CuMnP (Pnma, #62)
functional: DFT (r2SCAN)
volume: 13.5 Å³/atom

Cs2SnBr3ClI2 (Fmm2)
functional: r²SCAN+D3(BJ)-ATM+SOC
volume: 38.2 Å³/atom

FeC2O4·2H2O (C2/c, #15)
functional: r²SCAN+U+rVV10
volume: 9.1 Å³/atom
experiment: volume = 9.96 Å³/atom (diffraction)

rock-salt indium arsenide
functional: DFT-PBEsol
volume: 22.5 Å³/atom
experiment: InAs (F-43m): volume = 27.79 Å³/atom (diffraction)

VFeF4 (Cmmm, #65)
functional: r²SCAN+U
volume: 12.3 Å³/atom

IrSi2O6 (P-1, #2)
functional: r²SCAN+rVV10
volume: 12.4 Å³/atom

BiSm3O3 (P42/mnm, #136)
functional: DFT (r2SCAN)
volume: 20.4 Å³/atom

ZnPd2Hf (I4/mmm, #139)
functional: DFT (r2SCAN)
volume: 15.8 Å³/atom

α-Sn2Hg3K2S8
functional: rev-vdW-DF2
volume: 27.6 Å³/atom
experiment: volume = 27.20 Å³/atom (293 K, diffraction)

Cs2Sb2STe2Se (P1, #1)
functional: hybrid DFT (HSE06)
volume: 44.6 Å³/atom

Co2Sb3 (R-3c, #167)
functional: PET-OMat-S (machine-learned potential)
volume: 19.5 Å³/atom

cubic indium germanate
functional: PET-OMAD-S (machine-learned potential)
volume: 10.6 Å³/atom
experiment: In2Ge2O7 (C2/m): volume = 12.54 Å³/atom (diffraction)

ZnMgRb2F6 (Fm-3m, #225)
functional: DFT (r2SCAN)
volume: 13.6 Å³/atom

PtNi2Co2Fe (Cm, #8), superlattice period 2 + 2
functional: EAM (force field)
volume: 11.4 Å³/atom

Pu3CeK4O12 (C2/m, #12)
functional: r²SCAN+U
volume: 15.7 Å³/atom

TiAl2ZnO6 (R3, #146)
functional: LDA+U
volume: 9.1 Å³/atom

CuZnIrTi (F-43m, #216)
functional: hybrid DFT (HSE06)
volume: 14.0 Å³/atom

Sn2Cu2Sr (C2/m, #12)
functional: DFT (r2SCAN)
volume: 22.4 Å³/atom

Sr2Au (Fm-3m)
functional: DFT-PBEsol
volume: 35.7 Å³/atom

ScNa3Cl6 (R3, #146)
functional: PET-OMat-S (machine-learned potential)
volume: 25.6 Å³/atom

americium dioxide (P42/mnm, #136)
functional: r²SCAN-L
volume: 15.0 Å³/atom
experiment: AmO2 (Fm-3m): volume = 12.95 Å³/atom (diffraction)

Au2InBi3 (Amm2)
functional: DFT (r2SCAN)
volume: 26.3 Å³/atom

In11Si12AsSe36 (P321, #150)
functional: HSE06+D3
volume: 23.5 Å³/atom

TaHfBa2O6 (P4/mmm, #123), +1% (110) biaxial strain
functional: DFT-PBEsol
volume: 14.1 Å³/atom